Calculated properties

YWFe11 [Imm2] by r2SCAN + SOC -> magnetocrystalline anisotropy coefficient 2.20 MJ/m³, magnetic anisotropy ΔE 0.22 meV per magnetic atom, anisotropy field 3.2 T, κ (magnetic hardness) 0.96, theoretical limit of the magnetic energy product (BH)_max 601 kJ/m³, spin magnetisation 1.74 T
Rh8AuB5 [C2/m] by r²SCAN -> volume 12 Å3/atom
ordered Mg0.5Cd0.5Te [R3m], point defect Cr_Mg, at the allowed chemical potentials that minimize its formation energy by r2SCAN+rVV10 with HSE06 band edges -> formation energy (charge +2, Fermi level at VBM) 0.63 eV, formation energy (charge +1, Fermi level at VBM) 0.39 eV, formation energy (charge 0, Fermi level at VBM) 0.90 eV, formation energy (charge -1, Fermi level at VBM) 2.48 eV
CsMgAt3 [P63/mmc] by r2SCAN+rVV10 -> energy above hull (E_hull) 0.0 meV atom⁻¹, theoretical density 6.03 g cm⁻³, formation energy with SOC -1.109 eV atom⁻¹
KP2Po [P21/m] by r2SCAN+rVV10 -> energy above hull (E_hull) 2 meV atom⁻¹, cohesive energy per atom 3.08 eV atom⁻¹, theoretical density 4.40 g cm⁻³, formation energy with SOC -0.442 eV atom⁻¹
nickel(II) niobate (NiNb2O6) [P42/mnm] by r2SCAN+U -> K_0 197 GPa
Mn2Sb3O5I3 [P-1], 121Sb Mössbauer parameters by r2SCAN+rVV10 -> average Mössbauer isomer shift (IS) referenced to InSb -4.24 mm/s
pyrochlore yttrium dititanate by r²SCAN -> enthalpy of formation -3.6 eV atom⁻¹ [observed: formation enthalpy = -3870 kJ/mol (powder, 298.15 K, oxide melt solution calorimetry)]
Hf2Rh6C [Fm-3m] by r²SCAN -> enthalpy of formation -0.8 eV atom⁻¹
ScMgZnGa [F-43m] by r²SCAN -> rigidity modulus 46.7 GPa, E 115 GPa, Poisson's ratio (μ) 0.23, theoretical density 4.76 g cm⁻³, K 72.2 GPa, A^U 0.70
V5O12 [P1] by r2SCAN+U -> B/G 1.69, speed of sound (longitudinal) 6.27 km/s, shear sound velocity 3.61 km/s, average speed of sound 4.01 km/s, Debye temperature θ_D 537 K, minimum lattice thermal conductivity 1.5 W m⁻¹ K⁻¹
Y4CuGa3 [P4/mmm] by r²SCAN -> net spin moment 0.0 Bohr magnetons per atom
Sc3BPb [R-3m], point defect Mg_Pb, on 1 of 7 sublattice sites by HSE06 (remark: doubtful: the moment doesn't fit the electron count, so bands are partly filled on this k-mesh) -> calculated E_gap (HOMO-LUMO) 0.000 eV, cell spin magnetic moment 1 Bohr magnetons, highest spin magnetic moment among all atomic sites 0.032 Bohr magnetons
ordered Ba1.75Sr1.25MoN4 [P21] by r2SCAN shifted to the HSE06 gap -> refractive index for 589 nm light polarised parallel to the a-axis 2.44, refractive index at 589 nm for light polarized along c 2.47, index of refraction along b at a wavelength of 589 nm 2.48
TaRu on Si(001) by r²SCAN -> interfacial energy σ -0.08 J/m2
ordered Zr2BiAs0.5P0.5 [P-3m1] by r²SCAN -> resistivity × MFP, worst axis 63.1 ×10⁻¹⁶ Ω m²